formula  space group  system  functional  remark  result  expt.
Al2W3Si4  No. 5  -  r2SCAN meta-GGA  -  states at Fermi level with spin-orbit coupling 0.36 per eV per atom; cohesive energy with spin-orbit coupling 5.65 eV/atom  -
Zn7AgCa2  No. 115  -  r2SCAN meta-GGA  -  bulk modulus 61 GPa  -
Ag4P2S7  C2/c  -  r2SCAN meta-GGA  -  shear modulus 14.5 GPa; Young's modulus 38.2 GPa; Poisson ratio 0.32; density 4.28 g/cm³; hydrostatic bulk modulus 33.1 GPa; universal anisotropy index 0.58  density = 4.36 g/cm³ (monoclinic, X-ray density, X-ray diffraction)
TiTaNb2Si2  No. 71  -  r²SCAN+SOC  doubtful: the cell and its end members may not have kept one structure  energy of mixing from NbTiSi and NbTaSi in the I4/mmm structure -8.922 meV/atom  -
ErB2C2  No. 127  -  r2SCAN meta-GGA  -  rms displacement along one axis at 0 K (Er) 0.030 Å; rms displacement along one axis at 0 K (B) 0.053 Å; rms displacement along one axis at 0 K (C) 0.052 Å  -
fcc Co (110)/AlInAs2 (100) [zincblende (110)] interface  -  -  r²SCAN+rVV10  -  shortest distance across 2.44 Å; interface dipole 0.0244 eV  -
GaCuCaSr  No. 38  -  r2SCAN meta-GGA  -  elastic constant (C11) 56.2 GPa; elastic constant (C12) 27.0 GPa; elastic constant (C13) 29.7 GPa; elastic constant (C22) 50.7 GPa; elastic constant (C23) 25.0 GPa; elastic constant (C33) 51.2 GPa  -
ZnErCsSe3  No. 63  geometry optimized at the r²SCAN+rVV10 level  HSE06 hybrid DFT  4f levels left out  theoretical least direct gap 3.13 eV  optical gap = 2.56 eV (for the face normal to the 10.9 Å axis, at an unstated temperature, by optical absorption, on a single crystal)
CuGePS  R3m  -  r²SCAN+SOC  The undoped crystal's own electrons and holes change the coefficient by 10 μV/K or more up to 10¹⁹ per cm³ at 300 K, up to 10²⁰ at 600 K and up to 10²⁰ at 900 K, and the second set's often at heavier doping and lower temperature too. Those values, of which some even have their sign reversed, hang on the gap, and on giving electrons and holes the same relaxation time. r2SCAN usually makes a gap too narrow. HSE06 gives these bands a gap of 0.63 eV  undoped conductivity over relaxation time (a, 300 K) 1.8 ×10¹⁸ per Ω m s; undoped conductivity over relaxation time (a, 600 K) 7.2 ×10¹⁸ per Ω m s; undoped conductivity over relaxation time (a, 900 K) 15 ×10¹⁸ per Ω m s; undoped conductivity over relaxation time (c, 300 K) 0.90 ×10¹⁸ per Ω m s; undoped conductivity over relaxation time (c, 600 K) 3.3 ×10¹⁸ per Ω m s; undoped conductivity over relaxation time (c, 900 K) 6.4 ×10¹⁸ per Ω m s  -
PdRh9V2  No. 123  -  r2SCAN meta-GGA  -  bulk modulus 267 GPa  -
Mg2Bi3Sb3O14  No. 166  -  r2SCAN meta-GGA  -  gap slope with pressure 14.4 meV/GPa; theoretical gap slope with log volume -2.37 eV; theoretical least direct gap slope with log volume -2.80 eV; hydrostatic bulk modulus 165 GPa  -
Bi3SbS6  No. 11  vacant sulfur site (Va_S), Wyckoff position 2e at (0.75, 0.25, 0.2)  DD-RSH-CAM  further charges may be stable  transition level above valence band (+2/0) 1.12 eV; transition level below conduction band (+2/0) 0.35 eV  -
film of Sr2NBr (0001) on TbN (100)  -  -  r²SCAN+rVV10 with HSE06 band edges  4f levels left out  valence offset (film less substrate) -1.84 eV; conduction offset (film less substrate) 0.31 eV  -
UCs2Br5Cl  No. 107  -  r²SCAN+U  -  electron mass (in the ab plane) 12 m_e; electron mass (along c) 8.3 m_e  -
V5Ta  No. 164  -  HSE06 hybrid DFT  -  theoretical band gap 0.00 eV  -
Au3Cu2Sr  No. 191  -  r2SCAN meta-GGA  -  plasma frequency 6.14 eV; rms Fermi velocity 7.75 ×10⁵ m/s; resistivity times mean free path 11.3 ×10⁻¹⁶ Ω m²; lowest plasma frequency 5.69 eV; highest plasma frequency 6.96 eV; resistivity times mean free path along best axis 8.78 ×10⁻¹⁶ Ω m²  -